We ran LDA on Mg2CdSn2Te5 in R3m and found that its theoretical direct gap E_g,dir is 0.649 eV.
We ran PBEsol+DMFT on Co2FeSb in I4/mmm, #139 and found that its maximum PM-phase persistent d-shell moment is 2.411 μB and its instantaneous d-shell moment (maximum over sites) is 2.629 μB.
We ran HSE06 on AlFeO6Sr2 in P4/mmm, #123 and found that its size of the largest magnetic moment inside any iron atomic sphere is 3.13 μB and its size of the largest magnetic moment inside any oxygen atomic sphere is 0.19 μB.
When GaNaO6Si2 clinopyroxene is calculated with r2SCAN, the square root of the a-axis mean-square displacement of Na at 298 K is 0.132 Å, the root-mean-square displacement of sodium atoms along b at 298 K is 0.092 Å, the rms displacement of Na along c at 298 K is 0.107 Å, the square root of the a-axis mean-square displacement of Ga at 298 K is 0.064 Å, the root-mean-square displacement of gallium atoms along b at 298 K is 0.065 Å and the rms displacement of Ga along c at 298 K is 0.062 Å.
When amorphous zirconium lanthanum oxynitride (Zr0.9La0.1O0.995N0.636) is calculated with r2SCAN+rVV10 (remark: a learned potential made the glass; this method failed its lab check; its conductivities tend to be low), the Allen–Feldman thermal conductivity κ_AF at T = 100 K is 0.467 W/(m·K), the Allen–Feldman thermal conductivity κ_AF at T = 150 K is 0.650 W/(m·K), the Allen–Feldman thermal conductivity κ_AF at T = 200 K is 0.780 W/(m·K), the Allen–Feldman thermal conductivity κ_AF at T = 250 K is 0.870 W/(m·K), the Allen–Feldman thermal conductivity κ_AF at T = 400 K is 1.01 W/(m·K) and the Allen–Feldman thermal conductivity κ_AF at T = 500 K is 1.05 W/(m·K).
We ran rev-vdW-DF2 on TaNbW2Mo8 in P-1 and found that its near-Fermi-level density of states (DOS, window half-width ≈ 0.4 eV) is 0.528 states/eV per atom.
We ran r2SCAN on Al3Ca2Pd2 in C2/m, #12 and found that its spectral width of the hyperbolic regime is 0.00 eV and its interband ε_2 averaged over 800–2500 nm is 32.
When Ge3S5Se in R3 is calculated with rVV10 (remark: without LO-TO splitting), the maximum zone-center phonon frequency (no LO-TO splitting) is 350 cm⁻¹.
We ran r2SCAN+rVV10 on Cs4VPo4 in P42/nmc and found that its Bader partial charge averaged over Cs sites is 0.75 e, its Bader partial charge averaged over V sites is 1.10 e and its Bader partial charge averaged over Po sites is -1.03 e.
We ran HSE06 on the (010) surface of W5Ag in Cmmm (13.9 Å film) and found that its theoretical VBM–CBM gap is 0.00 eV.
We ran r2SCAN on Al9Sr5 in R-3m, #166 and found that its interband ε_2 at 0.5 eV is 36, its interband ε_2 at 0.75 eV is 42, its interband ε_2 at 1 eV is 39, its interband ε_2 at 1.25 eV is 30, its interband ε_2 at 1.5 eV is 21 and its interband ε_2 at 2 eV is 21.
When Ca(Nb) in A15 Nb3Si (1 in 24) is calculated with PET-OMAD-S (machine-learned potential), the ΔE_sub is 2.24 eV.
When C10H12O4 in P21/c, #14 is calculated with HSE06, the theoretical VBM–CBM gap is 6.99 eV.
When ErRhSi in Pnma, #62 is calculated with r2SCAN, the ħω_p is 3.06 eV, the √⟨v_F²⟩ is 4.04 ×10⁵ m/s, the bulk resistivity × electron mean free path is 22.1 ×10⁻¹⁶ Ω m², the lowest free-carrier plasma energy is 2.57 eV, the maximum Drude plasma frequency is 3.63 eV and the ρλ product along the best axis is 15.5 ×10⁻¹⁶ Ω m².
We ran r2SCAN-L on full-Heusler Co2FeSi (remark: doubtful: it includes the strain energy of another functional's geometry) and found that its heat of formation is -0.33 eV atom⁻¹. In experiments on Co2FeSi (Fm-3m), the formation enthalpy is -154 kJ/mol (powder, 298 K, high-temperature direct synthesis calorimetry).
We ran r2SCAN on Ga2GeIr4SnSr4 in I4mm, #107 and found that its heat of formation is -0.61 eV atom⁻¹.
We ran r2SCAN on Mn5NbTa4 in P4/mmm, #123 and found that its rigidity modulus is 125 GPa, its elastic modulus is 320 GPa, its negative ratio of transverse to axial strain is 0.29, its crystallographic density D_x is 12.8 g cm⁻³, its bulk modulus (K) is 250 GPa and its universal elastic anisotropy index is 0.54.
When Pt4Y3Zn2 in C2/m, #12 is calculated with r2SCAN, the ħω_p is 3.87 eV, the √⟨v_F²⟩ is 4.62 ×10⁵ m/s, the bulk resistivity × electron mean free path is 16.5 ×10⁻¹⁶ Ω m², the lowest free-carrier plasma energy is 3.23 eV, the maximum Drude plasma frequency is 4.49 eV and the ρλ product along the best axis is 12.4 ×10⁻¹⁶ Ω m².
We ran r2SCAN+rVV10 on chalcopyrite AgInTe2 (110) and found that its surface IP is 5.38 eV.
When CaMg3 in Fm-3m, #225 is calculated with r2SCAN, the Bader partial charge averaged over Ca sites is 1.17 e and the Bader partial charge averaged over Mg sites is -0.39 e.
We ran r2SCAN on RhScZr2 in Immm, #71 and found that its Sc 3d electron count per atom (filled states) is 1.7, its barycentre of the filled part of the Sc 3d band referenced to the Fermi energy is -1.74 eV, its Zr 4d electron count per atom (filled states) is 3.1, its barycentre of the filled part of the Zr 4d band referenced to the Fermi energy is -1.87 eV, its Rh 4d electron count per atom (filled states) is 8.3 and its barycentre of the filled part of the Rh 4d band referenced to the Fermi energy is -3.11 eV.
We ran r2SCAN+rVV10 on I4PuY in P2/m, #10 and found that its yttrium site moment is 0.30 μB and its plutonium site moment is 5.50 μB.
We ran r2SCAN+rVV10 on K3NaTe6U2 in C2/m, #12 and found that its minimum U–Te interatomic distance is 3.07 Å, its minimum Na–Te interatomic distance is 3.24 Å and its minimum K–Te interatomic distance is 3.41 Å.
When Sr2YPaN4 in P2/m is calculated with r2SCAN, the Bader partial charge averaged over Sr sites is 1.43 e, the Bader partial charge averaged over Y sites is 2.00 e, the Bader partial charge averaged over Pa sites is 2.47 e and the Bader partial charge averaged over N sites is -1.83 e.
We ran r2SCAN on Ca2Sn9Sr in P4/mmm, #123 and found that its electronic density of states N(E_F) with SO coupling is 0.27 per eV per atom.
When Al2Pt9Ta in P4/mmm, #123 is calculated with r2SCAN, the interband ε_2 at 0.5 eV is 23, the interband ε_2 at 0.75 eV is 22, the interband ε_2 at 1 eV is 29, the interband ε_2 at 1.25 eV is 31, the interband ε_2 at 1.5 eV is 31 and the interband ε_2 at 2 eV is 36.
We ran r2SCAN on Li5Tl2 in R-3m, #166 and found that its heat of formation is -0.27 eV atom⁻¹.
When Cu2HfSSeTe in C2/m, #12 is calculated with r2SCAN, the E_hull is 60 meV per atom, the atomisation energy per atom is 4.47 eV atom⁻¹, the crystallographic density D_x is 6.69 g cm⁻³ and the E_form (SOC) is -0.811 eV atom⁻¹.
When hole-type charge carriers in Ag2CdS2Se2Si in C2, #5 is calculated with r2SCAN+SOC (remark: The undoped crystal's own electrons and holes change the coefficient by 10 μV/K or more up to 10¹⁸ per cm³ at 900 K, and the second set's often at heavier doping and lower temperature too. Those values hang on the gap, and on giving electrons and holes the same relaxation time. r2SCAN usually makes a gap too narrow. HSE06 gives these bands a gap of 1.70 eV), the Seebeck coefficient (1e+18 cm⁻³ doping, 600 K) is 666 μV K⁻¹, the Seebeck coefficient (1e+19 cm⁻³ doping, 600 K) is 468 μV K⁻¹, the Seebeck coefficient (1e+20 cm⁻³ doping, 600 K) is 274 μV K⁻¹ and the Seebeck coefficient (1e+21 cm⁻³ doping, 600 K) is 116 μV K⁻¹.
We ran r2SCAN on rock-salt CTh (110) in Fm-3m, #225 (terminated by a half-occupied layer of CTh over CTh) and found that its E_vac − E_F is 2.73 eV.
When Ca4PdZn3 in Pmm2, #25 is calculated with r2SCAN, the single-crystal elastic constant C11 is 45.9 GPa, the single-crystal elastic constant C12 is 29.8 GPa, the single-crystal elastic constant C13 is 29.0 GPa, the single-crystal elastic constant C22 is 65.4 GPa, the single-crystal elastic constant C23 is 29.8 GPa and the single-crystal elastic constant C33 is 55.3 GPa.
When Ag4Mg3 (112) in I4/mmm, #139 is calculated with r2SCAN, the E_vac − E_F is 3.99 eV.